{"formula": "Ta2Ca3O8", "sg": "Cmce, No. 64", "xc": "DFT (r2SCAN)", "static dielectric constant κ": 7.9}
{"formula": "Y2BaSe4", "sg": "Pnma, No. 62", "case": "at 600 K", "xc": "r2SCAN+rVV10", "a-axis lattice thermal conductivity of a single 100 nm grain [W/m·K]": 0.87, "lattice thermal conductivity along the b axis within a single 100 nm grain [W/m·K]": 1.8, "κL along c in a single 100 nm grain [W/m·K]": 0.92}
{"formula": "Hf2ON2", "sg": "P1, No. 1", "case": "Hf-site vacancy (V_Hf), site 1a at 0.3 0.04 0.75", "xc": "r2SCAN with HSE06 band edges", "remark": "further charges may be stable", "E_ZPL (electron capture, initial charge +2) [eV]": 1.75, "relaxation energy for electron capture in charge state +2 [eV]": 0.99, "average phonon energy for electron capture in charge state +2 [meV]": 78, "Huang–Rhys factor (lower bound) for electron capture in the +2 charge state": 12.6, "classical nonradiative multiphonon (NMP) barrier for electron capture in charge state +2 [eV]": 0.14, "luminescence peak if a centre of charge +2 captures an electron radiatively [eV]": 0.76}
{"formula": "MgCr2O4", "sg": "Fd-3m", "experimental value": "ordered moment 2.63 μB (for Cr, 4.2 K)", "xc": "hybrid DFT (HSE06)", "maximum absolute site-projected moment within Cr spheres [μB]": 2.47}
{"formula": "CrLa2MgO6", "sg": "R-3, No. 148", "xc": "DFT-PBEsol", "magnetic moment [μB per atom]": 0.20}
{"formula": "delafossite AgAlO2", "sg": "R-3m", "experimental value": "AgAlO2 (P63/mmc): volume 11.09 Å³/atom (diffraction)", "xc": "PET-MAD-S 1.6 (machine-learned potential)", "volume [Å^3/atom]": 11.0}
{"formula": "scheelite VLuO4", "case": "Lu-site vacancy (v_Lu)", "xc": "r2SCAN with HSE06 band edges", "remark": "further charges may be stable", "(-1/-3) thermodynamic transition level above the valence band edge [eV]": 1.42, "(-1/-3) thermodynamic transition level below the conduction band edge [eV]": 2.76}
{"formula": "IrNi5Fe6", "sg": "Cmmm, No. 65", "xc": "DFT (r2SCAN)", "Fe-site μ_spin magnitude (incl. SOC) [μB]": 3.00, "Ni-site μ_spin magnitude (incl. SOC) [μB]": 0.79, "Ir-site μ_spin magnitude (incl. SOC) [μB]": 0.55, "total spin magnetization with SOC [μB per formula unit]": 21.46}
{"formula": "Sc2Ir4SnGe", "sg": "P4/nmm", "xc": "PET-OMat-S (machine-learned potential)", "volume [Å^3/atom]": 16.2}
{"formula": "SiC", "case": "Ge migration by the interstitial mechanism, 4H, charge 0", "xc": "DFT (r2SCAN)", "remark": "this method missed its lab check", "Em in the (0 0 1) plane [eV]": 1.94}
{"formula": "CuY4Te4", "sg": "Pnma, No. 62", "xc": "DFT (r2SCAN)", "mass per unit volume [g/cc]": 6.07, "energy relative to the most stable decomposition products [meV/atom]": 177, "cohesive energy (E_coh) [eV per atom]": 4.50, "total DOS at the Fermi energy [per eV per atom]": 0.36}
{"formula": "InCaO2", "sg": "R-3m, No. 166", "case": "(0001) slab", "xc": "DFT (r2SCAN)", "remark": "perhaps lowered by a distortion", "E_surf [J m⁻²]": 0.16}
{"formula": "NbOF3", "sg": "P42/mnm, No. 136", "xc": "r2SCAN+rVV10", "volume [Å^3/atom]": 13.1}
{"formula": "Ca2SrBN3", "sg": "P4/mmm, No. 123", "xc": "r2SCAN with spin–orbit coupling", "remark": "The undoped crystal's own electrons and holes change the coefficient by 10 μV/K or more up to 10¹⁹ per cm³ at 600 K and up to 10¹⁹ at 900 K, and the second set's often at heavier doping and lower temperature too. Those values, of which some even have their sign reversed, hang on the gap, and on giving electrons and holes the same relaxation time. r2SCAN usually makes a gap too narrow. HSE06 gives these bands a gap of 0.87 eV", "intrinsic a-axis conductivity normalised by the relaxation time τ at 300 K [×10¹⁸ per Ω m s]": 0.00028, "intrinsic a-axis conductivity normalised by the relaxation time τ at 600 K [×10¹⁸ per Ω m s]": 0.067, "intrinsic a-axis conductivity normalised by the relaxation time τ at 900 K [×10¹⁸ per Ω m s]": 0.51, "σcc/τ at zero doping and T = 300 K [×10¹⁸ per Ω m s]": 0.00023, "σcc/τ at zero doping and T = 600 K [×10¹⁸ per Ω m s]": 0.054, "σcc/τ at zero doping and T = 900 K [×10¹⁸ per Ω m s]": 0.41}
{"formula": "NpK2Br6", "sg": "P-31m, No. 162", "xc": "hybrid DFT (HSE06)", "computed minimum direct band gap [eV]": 3.12}
{"formula": "Fe2HfSn", "sg": "Fm-3m", "xc": "DFT (r2SCAN)", "bulk modulus [GPa]": 131}
{"formula": "In2CuCa", "sg": "Cmcm, No. 63", "xc": "DFT (r2SCAN)", "orbital-resolved DOS at EF for Ca 3d (eV⁻¹ per Ca atom)": 0.31, "orbital-resolved DOS at EF for Cu 3d (eV⁻¹ per Cu atom)": 0.049, "orbital-resolved DOS at EF for In 5s (eV⁻¹ per In atom)": 0.050, "orbital-resolved DOS at EF for In 5p (eV⁻¹ per In atom)": 0.27}
{"formula": "Al2InAs3", "sg": "Cc, No. 9", "xc": "r2SCAN with spin–orbit coupling", "intrinsic conductivity per unit relaxation time (σ/τ) at T = 900 K [×10¹⁸ per Ω m s]": 0.00023}
{"formula": "EuPd2Al3", "sg": "P6/mmm", "xc": "DFT (r2SCAN)", "modulus of elasticity in shear [GPa]": 50.4, "modulus of elasticity in tension [GPa]": 130, "ν": 0.29, "mass per unit volume [g/cc]": 6.75, "B [GPa]": 104, "universal elastic anisotropy index": 0.07}
{"formula": "Zr2Ac2O7", "sg": "Fd-3m, No. 227", "xc": "DFT (r2SCAN)", "electron DOS mass mde [m₀]": 0.68, "effective density of states in the conduction band at 300 K [per cm³]": 1.4e+19, "splitting between the lowest and second-lowest conduction bands [eV]": 0.43, "hole effective mass [m₀]": 1.8, "effective hole mass for density of states calculations [m₀]": 3.9, "effective density of states in the valence band at 300 K [per cm³]": 2e+20}
{"formula": "Ga5CuSc6", "sg": "Cmmm, No. 65", "xc": "DFT (r2SCAN)", "density of states at the Fermi energy [per eV per atom]": 0.53}
{"formula": "C12H11CuIN3S2", "sg": "P-1, No. 2", "xc": "r2SCAN+rVV10 shifted to the HSE06 gap", "refractive index at 589 nm for light polarized at 13° to a": 1.83, "principal refractive index at 589 nm (axis inclined 26° to c)": 1.94, "refractive index n at 25° from [010] (λ = 589 nm)": 2.03}
{"formula": "Sc6GaTe3S2", "sg": "C2/m", "xc": "DFT (r2SCAN)", "plasma frequency [eV]": 3.36, "√⟨v_F²⟩ [×10⁵ m/s]": 4.49, "electrical resistivity times electron MFP [×10⁻¹⁶ Ω m²]": 20.0, "minimum plasma energy ħω_p [eV]": 2.02, "maximum Drude plasma frequency [eV]": 3.91, "resistivity scaling figure of merit ρλ for the best axis [×10⁻¹⁶ Ω m²]": 14.6}
{"formula": "orthorhombic BaTiO3(010)/Al2TiO5(010) interface", "xc": "r2SCAN+rVV10", "work of separation per unit area [J m⁻²]": 1.35, "shortest nearest-neighbor distance across the interface [Å]": 1.84, "interface dipole potential step ΔV [eV]": -1.68}